DFT results

With PET-OMAD-S (machine-learned potential), we obtain for Al4Pd3AgNa2 (space group P-4m2, no. 115) (remark: doubtful: it relaxed to a cell whose proportions differ from the given one's by over 8%) a single-crystal elastic constant C44 of 24.36 GPa, an isotropic Poisson ratio (VRH) of 0.397, a longitudinal sound velocity v_l (polycrystalline) of 4.187 km/s, a shear sound speed (polycrystalline) of 1.733 km/s and a Debye temperature from elastic constants of 221.2 K.

With r2SCAN meta-GGA, we obtain for a (100)-oriented surface of A15 SnMo3 (space group Pm-3n, no. 223) (outermost layer Mo, subsurface Mo2Sn) a work function of 4.0 eV.

Calculations on ZrFePt2 (space group P4/mmm) with r2SCAN meta-GGA yield a 450 nm reflectance of 59 %, a 550 nm reflectance of 58 %, a 633 nm reflectance of 58 % and a 650 nm reflectance of 58 %.

Calculations on K3GdB2O6 (space group Pnnm, no. 58) with r2SCAN meta-GGA yield a m(Gd) of 6.85 μB.

Calculations on C10H8Cl2AgI2N2 (space group P-1) with HSE06+D3(BJ) yield a volume of 14 Å³/atom.

With r2SCAN meta-GGA, we obtain for sodium hydride (space group Fm-3m, no. 225) (at 300 K) a cubic-to-harmonic force ratio in percent at classical thermal displacements of 23, a percentage of the inverse lifetime of heat-carrying phonons due to four-phonon collisions of 28 and a 100 × κ_C/(κ_P + κ_C) of 1.

With r2SCAN+rVV10, we obtain for C12H17N3O2 (space group P-1, no. 2) an energy above the convex hull of 141 meV atom⁻¹, a cohesion energy of 4.70 eV atom⁻¹ and a ρ_calc of 1.30 g/cc.

Calculations on ZnAg2GeTe4 (space group I-4, no. 82) with HSE06 hybrid DFT yield an E_f of -0.3 eV atom⁻¹.

Calculations on In vacancy in ZnIn2Te3Se (space group P1) (site 1a at 0.48 0.52 1.0) with r2SCAN+rVV10 with HSE06 band edges yield a (−/+) thermodynamic transition level above the valence band edge of 0.46 eV, a (−/+) thermodynamic transition level below the conduction band edge of 1.19 eV, a (3−/2−) thermodynamic transition level above the valence band edge of 1.41 eV and a (3−/2−) thermodynamic transition level below the conduction band edge of 0.23 eV.

As measured, WP2 (Cmc21) has a band gap of 0 eV (a metal, no gap). Calculations on tungsten diphosphide (space group C2/m, no. 12) with HSE06 hybrid DFT yield a computed band gap in the presence of spin-orbit coupling of 0.00 eV.

With r2SCAN+rVV10 with HSE06 band edges, we obtain for the trigonal Ag2BaS2(0001)/rhombohedral BaTiF6(11-20) interface a ΔE_v (Ag2BaS2 relative to BaTiF6) of 5.10 eV and a ΔE_c (Ag2BaS2 relative to BaTiF6) of 0.45 eV.

With HSE06 + spin-orbit coupling, we obtain for conduction-band electrons in V4Ca6BaO17 (space group R-3m, no. 166) (remark: The electrons are so heavy that they may hop rather than move in bands, which the calculation assumes) a thermopower at 900 K for a doping level of 1e+18 cm⁻³ of -861 μV K⁻¹, a thermopower at 900 K for a doping level of 1e+19 cm⁻³ of -663 μV K⁻¹, a thermopower at 900 K for a doping level of 1e+20 cm⁻³ of -464 μV K⁻¹ and a thermopower at 900 K for a doping level of 1e+21 cm⁻³ of -264 μV K⁻¹.